DFT results

compound  symmetry  system  experimental value  method  remark  result
crystalline beryllium in contact with hafnium oxide, with 7 O/nm² at the interface  -  -  -  r2SCAN with HSE06 band edges  a learned potential made the glass; doubtful  Schottky barrier height for holes 4.58 eV
ordered Hf0.5Ti0.5Mn  P4/mmm  -  -  r2SCAN  -  worst-axis ρ0λ 6.92 ×10⁻¹⁶ Ω m²; transport spin polarization 19 %
KBa2CeF8  I-4m2  -  -  r2SCAN+U  -  Ce 4f orbital occupancy per atom 1.2; centre of gravity of the occupied Ce 4f states with respect to the top of the valence band -0.37 eV; F 2p orbital occupancy per atom 5.6; centre of gravity of the occupied F 2p states with respect to the top of the valence band -5.07 eV
cubic carbon(111) on a zirconium molybdate (20-1) substrate  -  -  -  r2SCAN+rVV10  -  shortest nearest-neighbour distance across the interface 1.39 angstrom
hexagonal manganese arsenide  -  -  bulk modulus 28.8 GPa (single crystal, Reuss value from compliances measured by Dörfler and Bärner)  r2SCAN  -  pressure coefficient dω/dp of the highest optical phonon 4.2 cm-1/GPa; γi of the highest-frequency mode 1.15; lowest mode gamma of vibrations at 50 cm-1 or higher 1.0; B 74 GPa
BaLa2Cd  P4mm  -  -  AM05  doubtful  ⟨vF⟩ 2.740 10⁵ m/s
P-4m2 InGaAs2(001) [zincblende (100)] on Pnnm FeAs2(101)  -  -  -  r2SCAN+rVV10 with HSE06 band edges  -  band offset VBM(InGaAs2) − VBM(FeAs2) -0.02 eV; band offset CBM(InGaAs2) − CBM(FeAs2) -0.79 eV
Ge3H  R-3m  -  -  r2SCAN+rVV10  -  calculated smallest valence-to-conduction band separation at the same k-point 0.47 eV
CaPd3PtB  P6/mmm  -  -  r2SCAN  -  bare conduction-electron plasma energy Ep 3.99 eV; lowest unscreened intraband plasma energy over electric-field directions 3.54 eV; localised surface plasmon Q factor (−ε1/ε2) for 633 nm light 0.09; solar absorptivity of the opaque material 42 %; luminous transmittance of a 10 nm thick film 25 %; hyperbolic bandwidth 0.00 eV
Hf2Pt3  I4/mmm  (101) surface, ending in half a plane of Pt over Pt and Hf  -  r2SCAN  -  work function Φ 4.54 eV
magnesium antimonide (01-11)/thallium indium diselenide (100), fit 2  -  -  -  r2SCAN+rVV10 with HSE06 band edges  -  band offset VBM(Mg3Sb2) − VBM(TlInSe2) 0.767 eV; band offset CBM(Mg3Sb2) − CBM(TlInSe2) 0.336 eV
NaAlTe2  I4/mcm  -  -  r2SCAN + spin-orbit coupling  -  valence-band spin-splitting energy 0.00 meV; valence-band spin-splitting coefficient α 0.00 eV Å; spin splitting of the conduction band 0.00 meV; spin-splitting strength α in the conduction band 0.00 eV Å
CsAgSnBr4  P21/m  -  -  r2SCAN+rVV10  -  ΔEf -1.06 eV/atom
Ta4AlGe  I422  -  -  PET-OMat-S (machine-learned potential)  -  volume per atom 17.1 Å3/atom
CaCu3Ga5  Cmcm  -  -  r2SCAN  -  Cu 3d orbital occupancy per atom 9.7; mean energy of the filled copper 3d states measured from the Fermi level -3.72 eV; Ga 4s orbital occupancy per atom 1.2; mean energy of the filled gallium 4s states measured from the Fermi level -6.61 eV; Ga 4p orbital occupancy per atom 2.4; mean energy of the filled gallium 4p states measured from the Fermi level -3.76 eV
Mn2Ge2STe3  R3m  -  -  HSE06  not the ground state  calculated energy band gap 0.44 eV
TiNbSbO6  P-1  -  -  r2SCAN+U  -  ΔEf -2.69 eV/atom
BaPt5Sn3  Cmcm  -  -  r2SCAN  -  Sn 5p orbital occupancy per atom 2.8; mean energy of the filled tin 5p states measured from the Fermi level -3.81 eV
Tl2HgCl2  Cmcm  -  -  r2SCAN+rVV10  -  volume per atom 28.4 Å3/atom
SrReCl6  R-3  -  -  r2SCAN+rVV10  -  modulus of the rhenium nuclear quadrupole coupling e²Qq/h 25.5 MHz; frequency of the uppermost Re NQR line 7.64 MHz; Vzz(Cl) 15.3 ×10²¹ V/m²; quadrupole asymmetry parameter for chlorine 0.18; modulus of the chlorine nuclear quadrupole coupling e²Qq/h 30.3 MHz; frequency of the uppermost Cl NQR line 15.2 MHz
BiScS3  P21/m  F on S's site, site 2e at 0.52 0.25 0.36, in the growth that favours it most  -  r2SCAN+rVV10 with HSE06 band edges  -  formation energy ΔEf with the Fermi level at the center of the bandgap 0.68 eV
Ti3NbCN3  Pmm2  -  -  PBEsol  -  bulk resistivity at room temperature 20.2 uOhm cm
LaRu2AsP  I4mm  -  -  PET-OMat-S (machine-learned potential)  -  lowest ω_opt(Γ) (< 0 if imaginary) 82.90 cm⁻¹
K2V3O8  P4bm  -  -  HSE06  -  ΔEf -2.49 eV/atom